DFT results

When Cs3Li2PuCl9 (P-3m1) is calculated with r2SCAN+rVV10, the calculated least direct gap is 0.96 eV and the calculated band gap with spin-orbit coupling is 1.15 eV. When Zr3Nd4O12 (No. 2) is calculated with DFT (r2SCAN), the electron mass (at 5° from b) is 1.2 m_e, the electron mass (at 5° from the normal to the ab plane) is 1.4 m_e and the electron mass (at 8° from the normal to the bc plane) is 7.8 m_e. We ran DFT (r2SCAN) on Al2LaGe2 (No. 139) and found that its mean interband ε2 from 800 to 2500 nm is 27. We ran r2SCAN+U on V3Fr2O8 (No. 100) and found that its other spins edge below the valence band top is 1.93 eV and its other spins edge above the conduction band bottom is 0.05 eV. We ran r2SCAN+rVV10 on Y5Au2Te2 (Cmce) and found that its field gradient Vzz (Te) is -3.42 ×10²¹ V/m². We ran DFT (r2SCAN) on AuIr4Sc5 (No. 123) (remark: metallic, and in good metals electrons carry most of the heat) and found that its bulk over shear modulus is 2.21, its longitudinal sound speed is 4.73 km/s, its transverse sound speed is 2.51 km/s, its mean sound speed is 2.81 km/s, its Debye temperature is 324 K and its minimum lattice thermal conductivity is 0.82 W/(m K). When Cu3RhSr2 (No. 69) is calculated with DFT (r2SCAN), the electrons per atom (filled shells, Rh 4d) is 8.9, the band centre from the Fermi level (filled shells, Rh 4d) is -1.79 eV, the electrons per atom (filled shells, Cu 3d) is 9.8 and the band centre from the Fermi level (filled shells, Cu 3d) is -2.95 eV. When Fr2VBr6 (I4/mmm) is calculated with r2SCAN+U+rVV10, the electron effective mass is 2.10 electron masses. When VCo2Se4 (No. 12) is calculated with hybrid DFT (HSE06), the calculated band gap is 0.00 eV. We ran r2SCAN+rVV10 on rutile cobalt difluoride and found that its lattice constant a is 4.639 Å and its lattice constant c is 3.181 Å. In the lab, it shows a = 4.695, c = 3.18 Å (diffraction). When aluminium monoselenide (No. 194) (temperature: 600 K) is calculated with r2SCAN+rVV10, the median free path (heat carriers) is 45 nm, the median speed (heat carriers) is 2.4 km/s and the median lifetime (heat carriers) is 17 ps. When hole carriers in Sb4O5Cl2 (No. 14) is calculated with r2SCAN+SOC, the Seebeck coefficient at 900 K (doping 1e+18 per cm³) is 608 μV/K, the Seebeck coefficient at 900 K (doping 1e+19 per cm³) is 411 μV/K, the Seebeck coefficient at 900 K (doping 1e+20 per cm³) is 229 μV/K and the Seebeck coefficient at 900 K (doping 1e+21 per cm³) is 114 μV/K. We ran DFT-PBEsol on ordered Mg0.5Cd0.5S0.5Se0.5 (No. 26) and found that its static dielectric constant is 8.4. We ran r2SCAN+rVV10 on melt-quenched amorphous Sn-Al-In-Ga-O (cation ratio Sn:Al:In:Ga = 34:32:20:14) (remark: a learned potential made the glass; this method failed its lab check; its conductivities tend to be low) and found that its Allen-Feldman thermal conductivity (600 K) is 0.989 W/(m K). When CaMg2MoN4 (Pmn21) is calculated with DFT (r2SCAN) (remark: without LO-TO splitting), the highest zone-center phonon is 891 cm⁻¹. We ran DFT (r2SCAN) on Be2SrF6 (No. 15) and found that its mean Bader basin volume (Sr) is 16.9 Å³, its mean Bader basin volume (Be) is 1.3 Å³ and its mean Bader basin volume (F) is 13.9 Å³.